Calculated properties

Formula, Space group, System, Functional, Result, measured
Al2BiP, I-42d, -, r2SCAN+rVV10, "largest eigenvalue of κ_lat (r2SCAN, phonon BTE, T = 300 K) 24.12 W m-1 K-1", -
monoclinic O4SbSc, P2/c, temperature: 300, DFT (r2SCAN), "largest eigenvalue of κ_lat (r2SCAN, phonon BTE, T = 300 K) 18.06 W m-1 K-1; direction-averaged phonon thermal conductivity of the isotopically pure crystal at room temperature from the Boltzmann transport equation with r2SCAN 15.93 W m-1 K-1; four-phonon contribution to the total scattering rate of heat-carrying phonons at room temperature (BTE, r2SCAN) 2.3 %; phonon mean free path at 50% cumulative lattice thermal conductivity at room temperature (BTE, r2SCAN) 58.8 nm; aa component of the lattice thermal conductivity tensor at room temperature (BTE with r2SCAN force constants) 14.99 W m-1 K-1; κ_lat,b (300 K, BTE, r2SCAN) 14.58 W m-1 K-1", -
chalcopyrite-type Sb2SnZn, -, temperature: 300, r2SCAN+rVV10, "largest eigenvalue of κ_lat (r2SCAN, phonon BTE, T = 300 K) 12.62 W m-1 K-1; direction-averaged phonon thermal conductivity of the isotopically pure crystal at room temperature from the Boltzmann transport equation with r2SCAN 12.68 W m-1 K-1; four-phonon contribution to the total scattering rate of heat-carrying phonons at room temperature (BTE, r2SCAN) 15.3 %; phonon mean free path at 50% cumulative lattice thermal conductivity at room temperature (BTE, r2SCAN) 188.8 nm; aa component of the lattice thermal conductivity tensor at room temperature (BTE with r2SCAN force constants) 12.62 W m-1 K-1; κ_lat,b (300 K, BTE, r2SCAN) 12.62 W m-1 K-1", "thermal conductivity = 4.1 W/(m K) (polycrystal, 85% dense, 295 K, less the electrons' part, laser flash)"
tetragonal AcCdOP, P4/nmm, temperature: 300, DFT (r2SCAN), "largest eigenvalue of κ_lat (r2SCAN, phonon BTE, T = 300 K) 8.46 W m-1 K-1; direction-averaged phonon thermal conductivity of the isotopically pure crystal at room temperature from the Boltzmann transport equation with r2SCAN 6.61 W m-1 K-1; four-phonon contribution to the total scattering rate of heat-carrying phonons at room temperature (BTE, r2SCAN) 10.0 %; phonon mean free path at 50% cumulative lattice thermal conductivity at room temperature (BTE, r2SCAN) 27.3 nm; aa component of the lattice thermal conductivity tensor at room temperature (BTE with r2SCAN force constants) 8.46 W m-1 K-1; κ_lat,b (300 K, BTE, r2SCAN) 8.46 W m-1 K-1", -
Cs2Sr2SbAsO6, P-3, -, DFT (r2SCAN), "largest eigenvalue of κ_lat (r2SCAN, phonon BTE, T = 300 K) 1.61 W m-1 K-1", -
orthorhombic O6Sn2Zr, Pnnm, temperature: 300, DFT (r2SCAN), "largest eigenvalue of κ_lat (r2SCAN, phonon BTE, T = 300 K) 37.55 W m-1 K-1; direction-averaged phonon thermal conductivity of the isotopically pure crystal at room temperature from the Boltzmann transport equation with r2SCAN 27.69 W m-1 K-1; four-phonon contribution to the total scattering rate of heat-carrying phonons at room temperature (BTE, r2SCAN) 3.6 %; phonon mean free path at 50% cumulative lattice thermal conductivity at room temperature (BTE, r2SCAN) 69.7 nm; aa component of the lattice thermal conductivity tensor at room temperature (BTE with r2SCAN force constants) 19.55 W m-1 K-1; κ_lat,b (300 K, BTE, r2SCAN) 23.48 W m-1 K-1", -
cubic Cu3Dy3Sb4, I-43d, -, DFT (r2SCAN), "largest eigenvalue of κ_lat (r2SCAN, phonon BTE, T = 300 K) 2.13 W m-1 K-1", -
rhombohedral In6MoO12, R-3, -, DFT (r2SCAN), "largest eigenvalue of κ_lat (r2SCAN, phonon BTE, T = 300 K) 7.27 W m-1 K-1", -
tetragonal CuGaSnTe4, I-4, temperature: 300, DFT (r2SCAN), "largest eigenvalue of κ_lat (r2SCAN, phonon BTE, T = 300 K) 4.06 W m-1 K-1; direction-averaged phonon thermal conductivity of the isotopically pure crystal at room temperature from the Boltzmann transport equation with r2SCAN 4.01 W m-1 K-1; four-phonon contribution to the total scattering rate of heat-carrying phonons at room temperature (BTE, r2SCAN) 9.8 %; phonon mean free path at 50% cumulative lattice thermal conductivity at room temperature (BTE, r2SCAN) 75.1 nm; aa component of the lattice thermal conductivity tensor at room temperature (BTE with r2SCAN force constants) 3.86 W m-1 K-1; κ_lat,b (300 K, BTE, r2SCAN) 3.86 W m-1 K-1", -
orthorhombic K2O3Pb, Cmc2_1, -, DFT (r2SCAN), "largest eigenvalue of κ_lat (r2SCAN, phonon BTE, T = 300 K) 2.59 W m-1 K-1", -
orthorhombic AlLiO2, Pnma, "temperature: 300, grain: 20", r2SCAN+rVV10, "largest eigenvalue of κ_lat (r2SCAN, phonon BTE, T = 300 K) 24.47 W m-1 K-1; direction-averaged phonon thermal conductivity of the isotopically pure crystal at room temperature from the Boltzmann transport equation with r2SCAN 18.49 W m-1 K-1; four-phonon contribution to the total scattering rate of heat-carrying phonons at room temperature (BTE, r2SCAN) 8.7 %; phonon mean free path at 50% cumulative lattice thermal conductivity at room temperature (BTE, r2SCAN) 19.8 nm; aa component of the lattice thermal conductivity tensor at room temperature (BTE with r2SCAN force constants) 15.43 W m-1 K-1; κ_lat,b (300 K, BTE, r2SCAN) 24.47 W m-1 K-1", "AlLiO2 (P41212): thermal conductivity = 13.5 W/(m K) (300 K, experimental value quoted from Ortiz et al.)"